Computed values

| crystal | symmetry | system | method | remark | volume [Å³/atom] | measured |
|---|---|---|---|---|---|---|
| YbCu2Ge2 | I4/mmm | - | r²SCAN | - | 16.7 | - |
| Ba6PS2I3 | C2/m | - | r²SCAN+rVV10 | - | 37.5 | - |
| Hf4Zr2GaBi2 | Amm2, No. 38 | - | PET-OMAD-S (machine-learned potential) | - | 21.7 | - |
| LaHgGa | P63/mmc | - | r²SCAN+D3(BJ) | - | 25.0 | - |
| C5H5Cl2N3 | Iba2, No. 45 | - | r²SCAN+rVV10 | - | 10.8 | volume 11.09 Å³/atom (103 K, diffraction) |
| La3AcAl4O12 | R-3c, No. 167 | - | HSE06 | - | 11.0 | - |
| Be3Te8SeO16F12 | P1, No. 1 | - | HSE06+D3 | - | 14.3 | - |
| TlAgAcCl5 | C2/c, No. 15 | - | r²SCAN+rVV10 | - | 31.1 | - |
| HfZrCu | P4/mmm, No. 123 | - | r²SCAN | - | 18.9 | - |
| ScAgIn | Amm2 | - | r²SCAN | - | 20.9 | - |
| TiSnS2 | P3m1, No. 156 | - | r²SCAN+rVV10 | - | 20.6 | - |
| Pd6Al5 | Immm | - | r²SCAN | - | 14.8 | - |
| gahnite (zinc aluminate) | - | -0.75% [110] uniaxial strain | WC | - | 9.5 | unstrained ZnAl2O4 (Fd-3m): volume 9.44 Å³/atom (diffraction) |
| Hf5Ga2C3 | R-3m, No. 166 | - | r²SCAN | - | 15.5 | - |
| Y3Co7Al2 | R-3m, No. 166 | - | r²SCAN | - | 15.2 | - |
| TiMoP | Pmmn | - | MACE-MPA-0 (machine-learned potential) | doubtful: it relaxed to a cell whose proportions differ from the given one's by over 8% | 14.7 | - |
| Mg2Pt5P2 | P4/mmm, No. 123 | - | PBEsol | - | 15.2 | - |
| Be2PdBr6 | Pmna, No. 53 | - | optB86b-vdW | - | 26.1 | - |
| ScCo2Sn | Fm-3m, No. 225 | - | r²SCAN | - | 15.0 | volume 14.81 Å³/atom (diffraction) |
| Au2ZnSiTe4 | I-42m | - | PBEsol | - | 28.8 | - |
| ordered In0.5Ga0.5As | Cm, No. 8 | -0.75% biaxial strain parallel to (001) | r²SCAN+rVV10 | - | 25.0 | - |
| CeNiGe2 | Cmcm, No. 63 | - | r²SCAN | - | 18.7 | volume 18.65 Å³/atom (diffraction) |
| Hf2Ni9Sb | P4/mmm, No. 123 | - | r²SCAN | - | 12.6 | - |
| Sc2HgAl | P4/mmm, No. 123 | - | PET-OMAD-S (machine-learned potential) | - | 19.9 | - |
| PbUZrO6 | P-31c, No. 163 | - | r²SCAN | - | 15.9 | - |
| Mn2Pt | P4/mmm, No. 123 | - | r²SCAN | - | 14.7 | - |
| KBa4Bi3O | I4/mcm, No. 140 | - | r²SCANh | - | 38.3 | volume 37.22 Å³/atom (293 K, diffraction) |
| ordered InSe0.25S0.75 | P1, No. 1 | - | SevenNet-0+D3(BJ) (machine-learned potential) | doubtful: it relaxed to a cell whose proportions differ from the given one's by over 8% | 24.1 | - |
| Na5Ca2N | R-3m, No. 166 | - | r²SCAN | - | 31.5 | - |
| VPt4Pd2 | C2/m, No. 12 | - | SevenNet-0 (machine-learned potential) | - | 15.2 | - |
| PdInSn | F-43m | - | r²SCAN | - | 22.1 | - |
| CoNi14Rh | Amm2 | - | r²SCAN | - | 10.8 | - |